Simulation summary

CaTcO3 (Pnma); DFT-r2SCAN; net spin moment: 0.00 μ_B/atom
Ra2Pu2O7 (Imma); r²SCAN+U; net spin moment: 0.55 μ_B/atom
Tl3Mn2USe6 (C2/m); r²SCAN+rVV10; net spin moment: 0.92 μ_B/atom
Ba8CaY3Cu12O24 (C2/m); r²SCAN+U; net spin moment: 0.00 μ_B/atom
ScMnIr4 (F-43m), at the lattice parameters of ScMnNi4; DFT-r2SCAN; net spin moment: 0.76 μ_B/atom
TaTiVZrS8 (P2/m); rev-vdW-DF2; net spin moment: 0.13 μ_B/atom
SrHf3N4 (P63/mmc); DFT-PBEsol; net spin moment: 0.00 μ_B/atom
K5As4 (P21/c); DFT-PBEsol; net spin moment: 0.00 μ_B/atom
Sr6AuN (C2/m); r²SCAN+rVV10; net spin moment: 0.05 μ_B/atom
AgCo(SO4)2 (P-1); r²SCAN+U; net spin moment: 0.00 μ_B/atom
AgPd4O8 (R-3m); DFT-r2SCAN; net spin moment: 0.08 μ_B/atom
NiFeN (P4/mmm); DFT-r2SCAN; net spin moment: 0.96 μ_B/atom
Na3Tl3PuI8 (R-3m); r²SCAN+U; net spin moment: 0.40 μ_B/atom
CoNi2Ga (P4/mmm), -2% strain applied along the [001] axis; PBEsol+SOC; net spin moment: 0.48 μ_B/atom
Ti6VGa5 (P2/m); DFT-r2SCAN; net spin moment: 0.00 μ_B/atom
K3Cu2Br2Cl5 (I4/mmm); r²SCAN+U+rVV10; net spin moment: 0.00 μ_B/atom
Bi24TcAs7S48 (P1); r²SCAN+rVV10 (remark: the magnetic order is undecided); net spin moment: 0.03 μ_B/atom
L12-ordered CoPt3; vdW-DF2; net spin moment: 0.74 μ_B/atom [experiment: saturation moment per atom 0.61 μB]
Sr6In2N (P-1); DFT-r2SCAN; net spin moment: 0.00 μ_B/atom
CoRuPd2Si2 (P-4m2); DFT-HSE06; net spin moment: 0.43 μ_B/atom
WIrCo2 (Cmcm), ε_biax = -1.6% in the (010) plane; DFT-r2SCAN; net spin moment: 0.34 μ_B/atom
TaW (Cmmm); r²SCAN+rVV10; net spin moment: 0.00 μ_B/atom
Ag3PdNi (P2/m), pressurized to 4 GPa; HSE12 (remark: doubtful: the cell isn't fully relaxed); net spin moment: 0.20 μ_B/atom
Co2FePb (Fm-3m); v2-sregTM; net spin moment: 1.49 μ_B/atom